MACE-MPA-0 (machine-learned potential) predicts that NaCl-type LaP has an atomic volume of 27.8 Å3/atom. Measurements on LaP (Fm-3m) find a volume of 27.18 Å³/atom (diffraction). DFT-PBEsol gives TlBiS2 (space group R-3m) (at 4 GPa) a C44 of 47.69 GPa, a Poisson's ratio ν$_H$ in the Hill approximation of 0.309, a polycrystalline P-wave velocity of 3.576 km s⁻¹, a polycrystalline transverse sound velocity of 1.880 km s⁻¹ and a θ$_D$ from elastic constants of 216.1 K. r2SCAN+rVV10 gives P1 S4 Sc1 (space group P$\bar{1}$) a formation energy from the elements of -1.09 eV atom⁻¹. DFT-PBEsol predicts that Hg1 O4 W1 (space group C2/c) has a magnetic moment of 0.00 μ_B/atom. DFT-PBEsol gives N1 Ta1 Ti2 (space group R$\bar{3}$m) an ω$_{log}$ of 16.3 meV, a clean-limit London penetration depth of 56 nm, a clean-limit coherence length of 321 nm, a superconducting gap variation over the Fermi surface of 56 % and a λ × mean-squared phonon energy of 406 meV². r2SCAN+U gives Fe1 Ni3 O4 (space group C2/m) a maximum on-site magnetic moment of 3.37 μB, a spontaneous magnetization of 0.00 T and a lowest energy among non-FM spin configurations, referenced to FM of -99 meV per magnetic atom. DFT-PBE predicts that VFe6Co5 (space group Cmmm) (remark: doubtful) has a DOS near E$_F$ (about ±0.4 eV) of 0.789 states/eV per atom, a DOS spin polarization near E$_F$ of -43.63 % and a max. atomic spin moment m$_s$ of 2.793 μB. PBE+U linear response, mean field predicts that A-site-ordered perovskite CaCu$_3$Mn$_4$O$_{12}$ (transition: Curie) has a Curie temperature T$_C$ in the mean-field approximation (linear-response method) of 211 K. HSE06@PBE gives InAlN2 (space group R3m) (+0.8% biaxial strain in the (0001) plane) a calculated minimum vertical band gap of 1.914 eV. Experimentally, Al0.5In0.5N (alloy, wurtzite, P63mc) has an optical gap of 2.56 eV (film, sputtered on sapphire, degenerate n-type 10^20-10^21 cm-3, Burstein-Moss shifted). an independent-particle absorption spectrum (r2SCAN+rVV10, shifted to HSE06's gap) predicts that Br2 Cl2 Te1 (space group I$\bar{4}$2m) has a Δn at 589 nm of 0.167, an index of refraction n for 589 nm light of 2.35 and a calculated absorption onset relative to the band gap of 0.01 eV. DFT-r2SCAN predicts that Bi1 Na1 Po2 (space group R$\bar{3}$m) has a formation energy from the elements of -0.49 eV atom⁻¹. DFT-r2SCAN gives Ba2 O6 Sn1 Ti1 (space group Pmm2) (+1.6% strain along the [001] axis, no transverse cell relaxation) a calculated minimum vertical band gap of 3.021 eV. DFT-r2SCAN predicts that H4 Na1 Pd2 Sr1 (space group P4/mmm) has a magnetic moment of 0.00 μ_B/atom. DFT (LDA) gives Ni3CdN (space group Pm-3m) a DOS near E$_F$ (about ±0.2 eV) of 0.638 states/eV per atom. DFT-PBEsol predicts that N4 Nb1 Ta1 Zr2 (space group P$\bar{6}$m2) has an electron-phonon resistivity at 300 K of 24.4 μΩ-cm. DFT-HSE06 predicts that As2 Cd1 Mg2 (space group P3m1) has a calculated smallest direct gap of 0.95 eV, a mass density of 4.75 g/cm^3 and an energy above the convex hull of competing phases of 27 meV per atom.